At the PET-MAD-S 1.6 (machine-learned potential) level, SnGe₃S₈ (space group No. 81) shows a formation energy of -0.43 eV/atom.
At the DFT (r2SCAN) level, PaPdP₂ (space group No. 139) shows a formation energy of -1.04 eV/atom.
At the DFT (r2SCAN) level, CaMg(TeO₃)₂ (space group No. 15) shows a formation energy of -1.93 eV/atom.
According to r2SCAN+rVV10, VTe₃ (space group No. 11) has a formation energy of -0.29 eV/atom.
According to r2SCAN+rVV10, TaWN (space group No. 129) has a formation energy of -0.88 eV/atom.
According to DFT (LDA), La₂PSb (space group No. 123) has a formation energy of -1.34 eV/atom.
At the DFT (r2SCAN) level, Al3InGa6P10 (space group P1) shows a formation energy of -0.57 eV/atom.
At the DFT (r2SCAN) level, Mg₈Ga₂Ge (space group No. 12) shows a formation energy of -0.12 eV/atom.
According to r2SCAN+rVV10, Na2Mn2USe6 (space group C2/m) has a formation energy of -1.17 eV/atom.
At the DFT (r2SCAN) level, Mo₆BGe₂ (space group No. 162) shows a formation energy of 0.23 eV/atom.
At the DFT (LDA) level, SrMnSn (space group No. 129) (remark: doubtful: it includes the strain energy of another functional's geometry) shows a formation energy of -0.14 eV/atom.
According to DFT (r2SCAN), sodium thiophosphate (space group No. 31) has a formation energy of -1.02 eV/atom.
According to DFT-PBEsol, Ni₄Be₃Si₂ (space group No. 166) has a formation energy of -0.51 eV/atom.
According to PBE0, PdSn2 (space group I41/acd) has a formation energy of -0.43 eV/atom. In experiments on PdSn2 (I41/acd), the formation enthalpy is -0.518 eV per atom (at 300 K, by direct drop calorimetry).
At the DFT (r2SCAN) level, CsSe₂IO₈ (space group No. 12) shows a formation energy of -0.78 eV/atom.
According to DFT (r2SCAN), Ba₂NiAu (space group No. 38) has a formation energy of -0.31 eV/atom.
According to AM05, Zr₄BiAs₃Se₄ (space group No. 8) (remark: doubtful: it includes the strain energy of another functional's geometry) has a formation energy of -1.05 eV/atom.
At the r2SCAN+rVV10 level, BiSeCl (space group Pnma) shows a formation energy of -0.82 eV/atom.
At the MACE-MPA-0 (machine-learned potential) level, Ti₃CuAg₂Al₉ (space group No. 146) shows a formation energy of -0.05 eV/atom.
At the DFT-PBEsol level, L12 NbRh₃ shows a formation energy of -0.55 eV/atom.
According to DFT (r2SCAN), Cs2RbSmF6 (space group P21/c) has a formation energy of -3.54 eV/atom.
According to DFT (r2SCAN), Y₆PdAl (space group No. 139) has a formation energy of -0.27 eV/atom.
At the DFT (r2SCAN) level, Cs₂AlTe₃O₁₂ (space group No. 166) shows a formation energy of -1.53 eV/atom.
According to DFT (r2SCAN), Mg₂MoO₄(SeO₃) (space group No. 4) has a formation energy of -2.17 eV/atom.